Computed values

DFT (PBE) run on grattarolaite (Fe3O3(PO4)) finished: largest atomic moment = 3.46 μB, magnetisation = 0.00 T, lead of parallel spins over the best other order = -370 meV per magnetic atom; vs lab value: ordered moment = 4.3 μB (rhombohedral, non-centrosymmetric, powder, for Fe)
DFT (PBEsol) run on antifluorite disodium telluride finished: volume = 31.8 Å³ per atom; vs lab value: volume = 32.42 Å³/atom (diffraction)
r2SCAN meta-GGA run on Rb4CO2(C2O4)2 in Amm2 finished: calculated band gap = 3.47 eV
PET-OMAD-S+D3(BJ) (machine-learned potential) run on cubic cadmium difluoride finished: mean lattice thermal conductivity at 300 K = 4.280 W/(m K), mean lattice thermal conductivity at 300 K with a single isotope of each element = 4.292 W/(m K); vs lab value: thermal conductivity = 4.3 W/(m K) (300 K)